Calculated properties

r2SCAN meta-GGA run on NbInS2 [P-6m2, #187], (11-20) surface plane, 8.2 Å thick film finished: work function Φ = 4.1 eV
r²SCAN+SOC run on MoSi2-type Ti2Pd, under uniaxial strain of -0.75% in the [100] direction finished: average volume per atom = 16 Å^3/atom [experiment: unstrained Ti2Pd (I4/mmm): volume 16.00 Å³/atom (diffraction)]
r²SCAN+U run on Co2Mn3Cr3O16 [Cm, #8] finished: D_calc = 4.83 g/cm^3
HSE06 hybrid DFT run on Ba2ZnBi2 [Ibam, #72] finished: theoretical band gap Eg = 0.6 eV